Calculations on C<sub>8</sub>H<sub>8</sub>Br<sub>4</sub> in P2<sub>1</sub>/c (P = 1 GPa) with r2SCAN+D3(BJ) yield an a-axis lattice constant of 6.407 Å, a lattice constant b of 12.09 Å, a lattice parameter c of 7.947 Å, a theoretical density of 2.872 g/cm^3, an average nearest-neighbor distance ⟨d<sub>NN</sub>⟩ of 1.299 Å and a shortest C–neighbor distance in the first coordination shell of 1.087 Å. In experiments on C8H8Br4 (P21/c), a = 6.603 Å (173 K, X-ray diffraction, on the paper's own axes). Calculations on Si<sub>Bi</sub> in FeBi<sub>2</sub>O<sub>6</sub> in P4<sub>2</sub>/mnm (1/8 substitution) with r²SCAN yield an a-axis lattice constant of 4.860 Å, a lattice parameter c of 9.625 Å, a ⟨d<sub>NN</sub>⟩ (dopant site, 6-fold coordination) of 1.923 Å and a relative change in volume per atom of -3.146 %. With r²SCAN, we obtain for In2GaAlSb4 in Amm2 (+0.5% biaxial strain in the (001) plane) an a-axis lattice constant of 4.519 Å, a lattice constant b of 9.028 Å, a lattice parameter c of 12.64 Å, a theoretical density of 5.237 g/cm^3, an average nearest-neighbor distance ⟨d<sub>NN</sub>⟩ of 2.724 Å and a shortest Sb–neighbor distance in the first coordination shell of 2.689 Å. Calculations on Hf<sub>3</sub>Au in P4/mmm with r²SCAN yield an a-axis lattice constant of 3.187 Å, a lattice parameter c of 8.111 Å, a theoretical density of 14.76 g/cm^3, an average nearest-neighbor distance ⟨d<sub>NN</sub>⟩ of 2.993 Å and an average distance from Hf to its 12 nearest neighbors of 3.102 Å. With RPBE, we obtain for CeNiC<sub>2</sub> in Amm2 an a-axis lattice constant of 3.869 Å, a lattice constant b of 4.569 Å and a lattice parameter c of 6.070 Å. When CeNiC2 (Amm2) is measured, a = 3.875, b = 4.548, c = 6.16 Å (orthorhombic CeNiC2-type, 300 K, Amm2 setting, powder XRD, on the paper's own axes). Calculations on ferroelectric lithium metatantalate in R3c with revPBE yield an a-axis lattice constant of 5.239 Å and a lattice parameter c of 14.010 Å. In experiments on LiTaO3 (R3c), a = 5.152, c = 13.777 Å (ferroelectric R3c, 300 K, hexagonal setting, powder XRD). With MS2, we obtain for alpha-iron sesquioxide an a-axis lattice constant of 4.831 Å and a lattice parameter c of 13.056 Å. In experiments on it, a = 5.038, c = 13.757 Å (haematite, 296 K, X-ray diffraction). Calculations on Ta<sub>4</sub>Cr<sub>3</sub> in P6/mmm with r²SCAN yield an a-axis lattice constant of 4.867 Å and a lattice parameter c of 5.234 Å. Calculations on zinc monoxide (ZnO) with r2SCAN+D4 yield an a-axis lattice constant of 3.227 Å and a lattice parameter c of 5.193 Å. When it is measured, a = 3.25 Å (wurtzite, bulk). With r²SCAN, we obtain for GaAl4N2P3 in I-4m2 (-1.6% biaxial strain in the (001) plane) an a-axis lattice constant of 3.522 Å, a lattice parameter c of 25.06 Å, a theoretical density of 3.190 g/cm^3, an average nearest-neighbor distance ⟨d<sub>NN</sub>⟩ of 2.110 Å, a shortest Ga–neighbor distance in the first coordination shell of 2.280 Å and a longest Ga–neighbour distance in the first coordination sphere of 2.280 Å. With r²SCAN, we obtain for In<sub>4</sub>SiO<sub>8</sub> in C2/m (P = 8 GPa) an a-axis lattice constant of 12.62 Å, a lattice constant b of 3.116 Å, a lattice parameter c of 9.880 Å, a theoretical density of 6.563 g/cm^3, an average nearest-neighbor distance ⟨d<sub>NN</sub>⟩ of 1.945 Å and a shortest Si–neighbor distance in the first coordination shell of 1.693 Å. With HSE, we obtain for Tl2PdCl3Br in Amm2 an a-axis lattice constant of 4.333 Å, a lattice constant b of 10.55 Å, a lattice parameter c of 10.21 Å, a theoretical density of 4.996 g/cm^3, an average nearest-neighbor distance ⟨d<sub>NN</sub>⟩ of 2.628 Å and an average distance from Tl to its 8 nearest neighbors of 3.391 Å. Calculations on Pb<sub>Pt</sub> in Cu3Au-type PtCu<sub>3</sub> (1/8 substitution) with r²SCAN yield an a-axis lattice constant of 3.709 Å, a ⟨d<sub>NN</sub>⟩ (dopant site, 12-fold coordination) of 2.694 Å and a relative change in volume per atom of 2.107 %. With PBE+U, we obtain for SrV<sub>3</sub>Mn<sub>4</sub>O<sub>12</sub> in R-3 an a-axis lattice constant of 10.67 Å and a lattice parameter c of 6.611 Å. Calculations on Hf<sub>4</sub>FePt in P4/mcc with r²SCAN yield an a-axis lattice constant of 6.372 Å and a lattice parameter c of 5.611 Å. Calculations on LaZn<sub>3</sub>Al in I4mm with r²SCAN yield an a-axis lattice constant of 4.342 Å, a lattice parameter c of 10.46 Å, a theoretical density of 6.098 g/cm^3, an average nearest-neighbor distance ⟨d<sub>NN</sub>⟩ of 2.689 Å and a minimum distance between any two atoms of 2.515 Å. Calculations on MgSc2HfO6 in R3 with GGA-PBEsol yield an a-axis lattice constant of 5.300 Å, a lattice parameter c of 14.15 Å, a theoretical density of 5.624 g/cm^3 and an average nearest-neighbor distance ⟨d<sub>NN</sub>⟩ of 2.042 Å. With r²SCAN, we obtain for Ti5In in P-62m an a-axis lattice constant of 5.099 Å, a lattice parameter c of 4.757 Å, a theoretical density of 5.489 g/cm^3, an average nearest-neighbor distance ⟨d<sub>NN</sub>⟩ of 2.914 Å and a minimum distance between any two atoms of 2.904 Å. Calculations on hcp elemental cadmium with HSE yield an a-axis lattice constant of 3.015 Å and a lattice parameter c of 5.636 Å. Measurements on Cd (P63/mmc) find a = 2.979, c = 5.618 Å. With HSE, we obtain for K3AuSn4 in Pmmn (at 2 GPa) an a-axis lattice constant of 6.851 Å, a lattice constant b of 12.01 Å, a lattice parameter c of 6.503 Å, a theoretical density of 4.899 g/cm^3, an average nearest-neighbor distance ⟨d<sub>NN</sub>⟩ of 2.989 Å and a shortest Sn–neighbor distance in the first coordination shell of 2.771 Å. With r2SCAN+rVV10, we obtain for Cl<sub>S</sub> (2-fold site) in PdGeS<sub>2</sub>Se in C2/m (1/12 substitution) an a-axis lattice constant of 14.27 Å, a lattice constant b of 3.526 Å, a lattice parameter c of 9.379 Å, a ⟨d<sub>NN</sub>⟩ (dopant site, 2-fold coordination) of 2.404 Å and a relative change in volume per atom of 0.406 %. Calculations on AgAu<sub>2</sub>I<sub>4</sub> in C2 with r²SCAN yield an a-axis lattice constant of 8.879 Å, a lattice constant b of 12.53 Å, a lattice parameter c of 6.280 Å, a theoretical density of 6.780 g/cm^3, an average nearest-neighbor distance ⟨d<sub>NN</sub>⟩ of 2.761 Å and an average distance from Au to its 4 nearest neighbors of 2.757 Å. Calculations on BaSrCo<sub>4</sub>O<sub>8</sub> in P-3 with GGA-PBEsol yield an a-axis lattice constant of 5.259 Å, a lattice parameter c of 8.121 Å, a theoretical density of 5.026 g/cm^3, an average nearest-neighbor distance ⟨d<sub>NN</sub>⟩ of 1.936 Å, a shortest Sr–neighbor distance in the first coordination shell of 2.483 Å and a longest Sr–neighbour distance in the first coordination sphere of 2.483 Å. With r²SCAN, we obtain for Co5Al in Amm2 an a-axis lattice constant of 4.107 Å, a lattice constant b of 7.488 Å, a lattice parameter c of 4.328 Å, a theoretical density of 8.026 g/cm^3, an average nearest-neighbor distance ⟨d<sub>NN</sub>⟩ of 2.495 Å and an average distance from Al to its 12 nearest neighbors of 2.504 Å.